Within DFT-HSE06, CaCl2-type CaBr2 (Pnnm) is found to have a volume of 33.4 Å³/atom. Experimentally, CaBr2 (Pnnm) has a volume of 32.74 Å³/atom (diffraction).

Within DFT-r2SCAN, tetragonal Sc₂Ag₂Cu₂CdIn (No. 115) is found to have a volume of 17.6 Å³/atom.

Within DFT (LDA), tetragonal Sc₂FeAlC (No. 123) is found to have a volume of 14.3 Å³/atom.

wolframite indium orthoniobate (2 GPa) was studied in DFT-HSE06, where its volume equals 11.9 Å³/atom. As measured, InNbO4 (P2/c) at ambient pressure has a volume of 11.96 Å³/atom (diffraction).

Within vdW-DF-C09, rhombohedral YNiCuZn (No. 160) is found to have a volume of 16.3 Å³/atom.

Within DFT-r2SCAN, orthorhombic Rb₂Ga₂O(OH)₆ (No. 41) is found to have a volume of 12.4 Å³/atom.

tetragonal YNbCo (No. 129) was studied in DFT-r2SCAN, where its volume equals 19.9 Å³/atom.

Within DFT-r2SCAN, Fe5Al3 (Cmmm) is found to have a volume of 12.5 Å³/atom.

Within r2SCAN+rVV10, trigonal NbSn₂S₅Se (No. 156) ([112̄0] axis strained uniaxially by -0.75%) is found to have a volume of 22.2 Å³/atom.

Within DFT-PBEsol, triclinic Hf₂Ti₂Te₃Se₃ (No. 2) (2/2 superlattice) is found to have a volume of 22.9 Å³/atom.

hexagonal DyCuAl (No. 189) was studied in DFT-r2SCAN, where its volume equals 18.8 Å³/atom.

cubic Ra₃MoO₆ (No. 225) was studied in DFT-r2SCAN, where its volume equals 18.3 Å³/atom.

Within DFT-r2SCAN, tetragonal Mg₄HgCd₃ (No. 139) is found to have a volume of 20.7 Å³/atom.

monoclinic LaBi₅O₉ (No. 8) was studied in DFT-r2SCAN, where its volume equals 17.1 Å³/atom.

Within r2SCAN+U+rVV10, monoclinic PdCrBr₆ (No. 12) is found to have a volume of 27.6 Å³/atom.

Within DFT-r2SCAN, rhombohedral In₇NAs₃Bi₃ (No. 160) is found to have a volume of 30.5 Å³/atom.